{"compound": "In4SnO8", "space_group": "C2/m", "method": "GGA-PBEsol", "remark": "doubtful", "mean electronic dielectric constant ε∞": 4.631, "polarization-averaged long-wavelength refractive index": 2.152}
{"compound": "Mo3Sc2Si4", "space_group": "Pnma", "method": "r²SCAN", "Si–Si nearest-neighbor distance [angstrom]": 2.48, "closest Mo–Si contact distance [angstrom]": 2.49, "closest Sc–Si contact distance [angstrom]": 2.69}
{"compound": "hafnium dioxide (HfO2)", "space_group": "Pca2_1", "system": "zirconium–lanthanum defect pair (ZrHf–LaHf)", "method": "HSE", "remark": "the host may rearrange around La_Hf–Zr_Hf(+1)", "(+/0) donor level above the valence band [eV]": 0.57, "(+/0) donor level below the conduction band [eV]": 5.52}
{"compound": "Pd3NiTi3As4", "space_group": "Pm", "method": "r²SCAN", "mean Bader atomic volume of titanium [Å^3]": 10.4, "mean Bader atomic volume of nickel [Å^3]": 12.6, "mean Bader atomic volume of palladium [Å^3]": 17.9, "mean Bader atomic volume of arsenic [Å^3]": 20.2}
{"compound": "HgMg3TeSe3", "space_group": "Imm2", "method": "HSE", "calculated VBM–CBM gap [eV]": 1.48}
{"compound": "CdGeAsP", "space_group": "Cc", "system": "(001) facet, a half-occupied layer of AsP termination above CdGe, from the bulk band edges", "method": "HSE", "valence band maximum below the vacuum level [eV]": 5.42}
{"compound": "Cs3Ba4C3O9F5", "space_group": "P6_3mc", "method": "r²SCAN", "incompressibility [GPa]": 43}
{"compound": "AlZn2AgLa4", "space_group": "C2/m", "method": "OFR2", "D(E) averaged from about 0.4 eV below to about 0.4 eV above EF [states/eV per atom]": 0.953}
{"compound": "CdTl2SiS4", "space_group": "I-42m", "method": "r²SCAN+rVV10", "formation energy from the elements [eV/atom]": -0.70}
{"compound": "ScSrBa2O6", "space_group": "Fm-3m", "method": "r²SCAN", "a [angstrom]": 8.788, "crystal density [g/cm^3]": 4.925, "mean nearest-neighbor separation [angstrom]": 2.293, "shortest center-to-vertex distance in the Sc coordination polyhedron [angstrom]": 2.053, "maximum first-shell bond length around scandium [angstrom]": 2.053}
{"compound": "Au2NiFe", "space_group": "P4mm", "method": "PBEsol+DMFT", "highest long-lived on-site d-electron moment in the paramagnetic (PM) phase [μ_B]": 2.558, "maximum equal-time d-shell moment [μ_B]": 2.756}
{"compound": "MgCdS2", "space_group": "P-4m2", "system": "electrons", "method": "HSE06 + spin-orbit coupling", "Seebeck coefficient α for a doping density of 1e+18/cm³ at 900 K [uV/K]": -451, "Seebeck coefficient α for a doping density of 1e+19/cm³ at 900 K [uV/K]": -258, "Seebeck coefficient α for a doping density of 1e+20/cm³ at 900 K [uV/K]": -98}
{"compound": "potassium trifluorocuprate(II) (KCuF3)", "space_group": "P4/mbm", "method": "r²SCAN+U", "Cu quadrupolar coupling constant CQ (absolute value) [MHz]": 116, "highest Cu NQR frequency [MHz]": 61.1}
{"compound": "Zn6Nb6N", "space_group": "Fd-3m", "method": "r²SCAN", "elastic modulus c11 [GPa]": 318, "elastic modulus c12 [GPa]": 101, "elastic modulus c44 [GPa]": 110}
{"compound": "cupric metaphosphate (CuP2O6)", "space_group": "C2/c", "method": "r²SCAN", "splitting between the top valence band and the next same-spin band [eV]": 0.56}
{"compound": "IrTi5", "space_group": "C2/m", "method": "GGA-PBEsol", "incompressibility [GPa]": 146}
{"compound": "CdSbP", "space_group": "I2_12_12_1", "method": "r²SCAN", "formation energy from the elements [eV/atom]": -0.08}
{"compound": "double perovskite TaInSr2O6", "system": "neutral tantalum vacancy (VTa), Ta-rich chemical potentials", "method": "r²SCAN", "E_f (unrelaxed) [eV]": 19.88, "Δμ_tot [μ_B]": 1}
{"compound": "SnZn2SiN4", "space_group": "I-4", "system": "calculated at 600 K", "method": "r²SCAN", "κ_lat (a axis) [W/(m·K)]": 18, "lattice thermal conductivity κl in the b direction [W/(m·K)]": 18, "lattice thermal conductivity along the c axis [W/(m·K)]": 18}
{"compound": "Nb2Ba4O9", "space_group": "P6_3/m", "system": "titanium incorporated on the niobium sublattice (TiNb)", "method": "r²SCAN with HSE06 band edges", "ZPL energy for electron capture by the 0 charge state [eV]": 3.67, "reorganization energy for electron capture by the q = 0 defect [eV]": 1.32, "average phonon energy for electron capture in charge state 0 [meV]": 49, "lower limit of the Huang-Rhys parameter for electron capture at q = 0": 27.0, "classical ΔEb for nonradiative electron capture at charge 0 [eV]": 1.04, "luminescence band maximum for radiative capture of an electron by the defect with charge 0 [eV]": 2.35}
{"compound": "InGeNbO6", "space_group": "P4_2nm", "system": "calculated at 600 K", "method": "r²SCAN", "phonon frequency below which 50% of the heat is carried for a grain size of 100 nm [1/cm]": 96, "phonon frequency below which 90% of the heat is carried for a grain size of 100 nm [1/cm]": 252}
{"compound": "Sr3GaB3O9", "space_group": "R-3", "method": "HSE", "calculated minimum direct band gap [eV]": 6.39, "calculated band-gap energy (incl. SOC) [eV]": 6.23}
{"compound": "CoKRbO3", "space_group": "P2_1/m", "method": "r²SCAN+U", "K quadrupolar coupling constant CQ (absolute value) [MHz]": 3.73, "highest K NQR frequency [MHz]": 1.87, "main component Vzz of the EFG tensor at Co [×10²¹ V/m²]": 7.45, "asymmetry parameter of the electric field gradient at Co": 0.14, "Co quadrupolar coupling constant CQ (absolute value) [MHz]": 75.7, "highest Co NQR frequency [MHz]": 16.2}
{"compound": "SmRbO2", "space_group": "R-3m", "method": "GGA-PBEsol", "a [angstrom]": 3.557, "c lattice constant [angstrom]": 19.28, "crystal density [g/cm^3]": 6.317, "mean nearest-neighbor separation [angstrom]": 2.492, "shortest center-to-vertex distance in the Sm coordination polyhedron [angstrom]": 2.351, "maximum first-shell bond length around samarium [angstrom]": 2.351, "observed": "a = 3.595, c = 19.55 Å (diffraction)"}
{"compound": "Fe4Mn2Ge2C", "space_group": "Fmmm", "method": "r²SCAN", "Ge quadrupolar coupling constant CQ (absolute value) [MHz]": 17.5, "highest Ge NQR frequency [MHz]": 2.83, "main component Vzz of the EFG tensor at C [×10²¹ V/m²]": -0.29, "asymmetry parameter of the electric field gradient at C": 0.68}
{"compound": "Er2Ba2O5", "space_group": "C2/m", "system": "under biaxial strain of +2.25% in the (010) plane", "method": "r²SCAN", "calculated VBM–CBM gap [eV]": 2.87}
{"compound": "Li2TlGaO4", "space_group": "I-42m", "method": "r²SCAN", "formation energy from the elements [eV/atom]": -1.73}
{"compound": "AlCr7", "space_group": "I4/mmm", "method": "GGA-PBEsol", "incompressibility [GPa]": 250}
{"compound": "double perovskite MgCa2TeO6", "method": "r²SCAN", "phonon free energy Fph(50 K) [meV atom⁻¹]": 68, "phonon free energy Fph(100 K) [meV atom⁻¹]": 67, "phonon free energy Fph(200 K) [meV atom⁻¹]": 60, "phonon free energy Fph(298 K) [meV atom⁻¹]": 45, "phonon free energy Fph(600 K) [meV atom⁻¹]": -36, "phonon free energy Fph(1000 K) [meV atom⁻¹]": -199}
{"compound": "Pb2AgLiBr6", "space_group": "R3", "method": "GGA-PBEsol", "incompressibility [GPa]": 25}
{"compound": "TaS4I", "space_group": "C2/c", "method": "r²SCAN+rVV10", "N(EF) with SOC [per eV per atom]": 0.06}
{"compound": "TlPaS3", "space_group": "R-3", "method": "r²SCAN+rVV10", "average net Bader charge per Tl atom [e]": 0.68, "average net Bader charge per Pa atom [e]": 2.35, "average net Bader charge per S atom [e]": -1.01}